| crystal | space group | case | method | remark | result | measured |
|---|---|---|---|---|---|---|
| Ru4Si3 | Pnma | at 600 K | DFT (r2SCAN) | metallic, and in good metals electrons carry most of the heat; the lattice part leaves out scattering by electrons, so may be too high | lattice thermal conductivity within one 100 nm grain (a) 1.8 W/(m K); lattice thermal conductivity within one 100 nm grain (b) 2.0 W/(m K); lattice thermal conductivity within one 100 nm grain (c) 1.6 W/(m K) | - |
| CdIn₂SnAs₄ | I4̄2m | - | r2SCAN+SOC | The undoped crystal's own electrons and holes change the coefficient by 10 μV/K or more up to 10¹⁹ per cm³ at 300 K, up to 10¹⁹ at 600 K and up to 10²⁰ at 900 K, and the second set's often at heavier doping and lower temperature too. Those values, of which some even have their sign reversed, hang on the gap, and on giving electrons and holes the same relaxation time. r2SCAN usually makes a gap too narrow. HSE06 gives these bands a gap of 0.30 eV | undoped conductivity over relaxation time (300 K) 0.32 ×10¹⁸ per Ω m s; undoped conductivity over relaxation time (600 K) 0.92 ×10¹⁸ per Ω m s; undoped conductivity over relaxation time (900 K) 1.8 ×10¹⁸ per Ω m s | - |
| K₂SbF₅ | Cmcm | - | DFT (r2SCAN) | - | energy above hull 0.0 meV/atom; cohesive energy 3.91 eV/atom; density 3.62 g/cm³; formation energy with spin-orbit coupling -2.822 eV/atom | - |
| C₁₅H₁₁NO | P1̄ | - | r2SCAN+rVV10 | - | shear modulus 5.4 GPa; Young's modulus 14.1 GPa; Poisson ratio 0.32; density 1.44 g/cm³; hydrostatic bulk modulus 12.5 GPa; universal anisotropy index 3.5 | - |
| LiSr₃IrO₆ | R3̄c | Co atom occupying an Ir lattice site, 1 out of 4 | DFT (PBEsol) | - | substitution energy -0.11 eV | - |
| glassy (TiO₂)₀.₇₄₃(Ta₂O₅)₀.₁₃₈(Sc₂O₃)₀.₀₆(ZrO₂)₀.₀₆ | - | - | r2SCAN+rVV10 | a learned potential made the glass | density 5.08 g/cm³ | - |
| TbIr2Ge2 | P4/nmm | - | DFT (r2SCAN) | - | highest mode slope 3.3 cm-1/GPa; highest mode Gruneisen parameter 1.97; least Gruneisen parameter of modes from 50 cm-1 0.8; bulk modulus 177 GPa | - |
| Rb2LiYCl6 | Fm-3m | - | hybrid DFT (HSE06) | - | computed band gap 6.35 eV | - |
| Sc₆Co₅Al | Immm | - | DFT (r2SCAN) | - | magnetic moment 0.21 μB per atom | - |
| CsScCdI6 | P312 | - | DFT (r2SCAN) | doubtful | electron effective mass 1.18 electron masses | - |
| Hg₃Bi₂S₂Cl₈ | C2/m | +1.6% biaxial strain parallel to (100) | rev-vdW-DF2 | - | computed band gap 2.80 eV | unstrained Hg3Bi2S2Cl8 (C2/m): optical gap 3.26 eV (at an unstated temperature, by optical measurement) |
| Ba2PdO3 | Immm | (101) surface, ending in Ba over O | DFT (r2SCAN) | - | outer atoms move out from slab middle (Ba) -0.16 Å | - |
| Hf5S8 | C2/m | (11-1) surface, ending in 2 S over 2 Hf | DFT (r2SCAN) | - | outer atoms move out from slab middle (S) 0.09 Å | - |
| CoPd5As | P4/mmm | neutral Pd vacancy (12-fold site), 28-atom cell | DFT (r2SCAN) | doubtful | density of states within about 0.4 eV of the Fermi level 0.427 states/eV per atom; spin polarisation near the Fermi level -2.80 % | - |
| Mg₈Ga₃ | P1̄ | - | DFT (r2SCAN) | - | nearest neighbours (Mg–Ga) 2.74 Å | - |
| (101)-oriented Ti₂Rh₄Ni₂B surface | I4/mmm | 17.7-Å-thick slab | hybrid DFT (HSE06) | - | work function 5.23 eV | - |
| (0001)-oriented AlCrF₆ surface | R3̄ | a half layer of Cr termination above 3 F | r2SCAN+U | - | moment within spheres of topmost atoms (Cr) 2.25 μB | - |
| Cu₂ZnGeTe₂Se₂ | C2 | - | hybrid DFT (HSE06) | - | computed least direct gap 0.73 eV; computed band gap with spin-orbit coupling 0.57 eV | - |
| CrIr₃Rh₂ | Amm2 | - | DFT (r2SCAN) | doubtful | density 16.94 g/cm³ | - |
| SrNi6Sn6 | Immm | 119Sn Mössbauer spectrum | DFT (r2SCAN) | - | mean isomer shift against CaSnO3 or SnO2 1.80 mm/s | - |
| YNbGa | P4/nmm | - | DFT (r2SCAN) | - | field gradient Vzz (Y) -2.70 ×10²¹ V/m²; field gradient's asymmetry (Y) 0.00; field gradient Vzz (Nb) -2.77 ×10²¹ V/m²; field gradient's asymmetry (Nb) 0.00; quadrupole coupling size (Nb) 21.4 MHz; highest NQR line (Nb) 3.57 MHz | - |
| ZrSeS | Pmn2₁ | - | r2SCAN+rVV10 | - | elastic constant (C44) 5.3 GPa; elastic constant (C55) 7.3 GPa; elastic constant (C66) 49.1 GPa | - |
| BeSe | P6₃/mmc | under 2 GPa | hybrid DFT (HSE06) | - | electron effective mass 0.38 electron masses | - |
| Ag₂AuSbTe₄ | I4̄2m | - | PET-OMAD-S (machine-learned potential) | - | shear modulus (Hill average) 10.16 GPa; Young's modulus (Hill average) 28.50 GPa; elastic constant C11 58.96 GPa; elastic constant C12 44.00 GPa; elastic constant C13 44.63 GPa; elastic constant C33 54.55 GPa | - |
| HfVSi2O7 | C2 | at 1.5 GPa | SCAN | - | largest spin moment on one atom 2.639 μB | - |
| Fr₂FeCl₆ | Fm3̄m | - | r2SCAN+U+rVV10 | - | magnetisation 0.17 T; spin polarisation at Fermi level 100 % | - |
| WMn₂Si | P4/mmm | Ge atom occupying a Si lattice site, 1 out of 8 | BLYP | doubtful | net spin moment of the cell 0.436 μB; largest spin moment on one atom 0.035 μB | - |
| IrSbAs | P21/c | S on As's site, in the growth that favours it most | r2SCAN with HSE06 band edges | further charges may be stable | formation energy with Fermi level in mid gap 0.57 eV | - |
| HfMnAs | Pnma | - | r2SCAN+SOC | - | orbital moments (spins along b, Hf) 0.001 μB | - |
| Ba₀.₂₅Sr₀.₇₅MoO₄ | I4₁/a | random solid solution | hybrid DFT (HSE06) | - | computed band gap with spin-orbit coupling 5.33 eV; computed gap bowing 0.03 eV | - |
| SrCo₃Ge₂ | P6₃/mmc | - | DFT (r2SCAN) | - | states at the Fermi level 0.52 per eV per atom | - |
| Hf₂ZrCu₉ | R3̄m | - | DFT (r2SCAN) | - | site moments (Hf) 0.09 μB; site moments (Zr) 0.24 μB | - |